DFT-r2SCAN run on monoclinic Ag3Zn8 (space group C2/m) finished: bare plasma frequency ωpl = 7.62 eV, vF,rms = 12.5 ×10⁵ m/s, λ × ρ0 = 11.5 ×10⁻¹⁶ Ω m², lowest free-carrier plasma energy = 6.56 eV, Drude plasma energy (maximum over directions) = 8.15 eV, ρλ product along the best axis = 10.4 ×10⁻¹⁶ Ω m²
DFT-PBEsol run on tetragonal W2IrRu (space group P4/mmm) finished: stiffness matrix element C13 = 259.0 GPa, stiffness matrix element C33 = 542.2 GPa, stiffness matrix element C44 = 206.8 GPa, VRH Poisson's ratio = 0.289, longitudinal wave speed cL in a polycrystal = 5.555 km/s, shear sound speed (polycrystalline) = 3.026 km/s
DFT-r2SCAN run on tetragonal TiGeO4 (space group I-4m2), at 600 K finished: phonon frequency below which 50% of the heat is carried for a grain size of 100 nm = 135 cm-1, phonon frequency below which 90% of the heat is carried for a grain size of 100 nm = 351 cm-1
r2SCAN+rVV10 run on monoclinic AlTeBr (space group C2/m) finished: hole mass along the b-axis = 0.44 m₀, effective mass of holes at an angle of 22° to [101] = 1.4 m₀, effective mass of holes at an angle of 22° to [10−1] = 3.1 m₀
DFT-HSE06 run on Au2Be (space group I4/mmm) finished: theoretical band-gap energy = 0.00 eV
DFT-r2SCAN run on CoGaAl (space group R3m) finished: highest magnetic moment on any atom = 0.67 μ_B, magnetisation μ0M = 0.14 T, magnitude of the spin polarisation P at the Fermi energy = 1 %, energy of the lowest non-ferromagnetic order relative to the ferromagnetic state = 9 meV per magnetic atom
DFT-r2SCAN run on cubic LaAuZnIn (space group F-43m) finished: D(EF) = 0.42 per eV per atom
DFT-r2SCAN run on monoclinic Al2Si2O7 (space group C2/c) finished: strongest IR peak position = 840 cm-1, absolute infrared intensity of the most intense band = 1003 km/mol, sum of IR intensities = 8678 km/mol, highest polar longitudinal optical phonon frequency = 1182 cm-1
DFT-r2SCAN run on orthorhombic Sr2Pd2In (space group Fdd2) finished: formation energy from the elements = -0.69 eV per atom
DFT-r2SCAN run on In4Sb3Bi (space group P-43m) finished: volume = 36.1 Å3/atom
a Pourbaix diagram (r2SCAN, with tabulated energies of ions and oxides) run on cubic Hf2MnIr (space group Fm-3m), pH: 7 finished: ΔG_pbx (pH 7, 1.23 V) = 6.74 eV per atom, mole fraction of constituent elements other than O and H leached or evolved as gas at 1.23 V, pH 7 = 0.00 %, volume ratio of oxygen-containing solid products to the parent phase at pH 7 and 1.23 V = 2.0
DFT-r2SCAN run on CsCl-type SmCd finished: rigidity modulus = 22 GPa, Young modulus = 58 GPa
DFT-r2SCAN run on Cd2VO3(PO4) (space group Cm) finished: formation energy from the elements = -2.16 eV per atom
DFT-r2SCAN run on Y5Sn2Ge2 (space group Cmce) finished: elastic modulus c44 = 28.9 GPa, elastic modulus c55 = 41.9 GPa
r2SCAN+rVV10 run on triclinic C22H16O (space group P-1) finished: energy above hull (E_hull) = 172 meV per atom, E_coh = 5.41 eV per atom, mass per unit volume = 1.37 g/cm3
r2SCAN with hybrid band edges run on a-Ti0.7Hf0.3O1.71N0.19 on 4H-SiC (remark: a learned potential made the glass) finished: valence-edge offset (barrier for holes) = 1.55 eV